DFT results

According to r2SCAN+D4, D03-ordered triiron aluminide has an E_f of -0.15 eV atom⁻¹. As measured, it has a formation enthalpy of -78 kJ/mol, or -0.202 eV/atom (assessed experimental data).

According to r2SCAN+rVV10, lead sulfide (PbS) (space group Pnma) has an E_f of -0.66 eV atom⁻¹. In experiments on PbS (Fm-3m), the formation enthalpy is -100.4 kJ/mol (298 K).

At the PBEsol level, B5N2P2As (space group I-4m2) shows an E_f of -0.20 eV atom⁻¹.

According to r2SCAN, Ba2Ir2S5 (space group P1) has an E_f of -1.25 eV atom⁻¹.

At the r2SCAN level, Y2Zn5Ga (space group Cmcm) shows an E_f of -0.48 eV atom⁻¹.

According to PBEsol, WVC (space group P-3m1) has an E_f of -0.35 eV atom⁻¹.

According to r2SCAN, ordered ScAs0.2P0.8 (space group I4/m) has an E_f of -1.67 eV atom⁻¹.

According to LDA, CsRbCu4V2S8 (space group Pm) (remark: doubtful: it includes the strain energy of another functional's geometry) has an E_f of -0.91 eV atom⁻¹.